First-principles data

We ran DFT (PBEsol) on cristobalite-like BPO4 ((100) plane strained biaxially by +1.5%) and found that its lattice constant c is 6.774 Å, its density is 2.668 g/cm³, its mean distance to the nearest neighbour is 1.482 Å, its shortest distance from O to its first shell of neighbours is 1.468 Å, its longest distance from O to its first shell of neighbours is 1.543 Å and its strain normal to the (100) plane is -0.030 %. Experimentally, unstrained BPO4 (high-cristobalite type, I-4) has a density of 2.802 g/cm³ (X-ray density). Experimentally, unstrained BPO4 (tetragonal, ordered low-cristobalite superstructure, I-4) has a = 4.338, c = 6.651 Å (293 K, powder X-ray diffraction with LaB6 standard).

We ran DFT (PBEsol) on alpha-GaF3 and found that its lattice constant c is 13.15 Å, its density is 4.492 g/cm³ and its mean distance to the nearest neighbour is 1.901 Å. When GaF3 (R-3c) is measured, a = 5.012, c = 12.99 Å (293 K, diffraction) and the density is 4.47 g/cm³ (rhombohedral).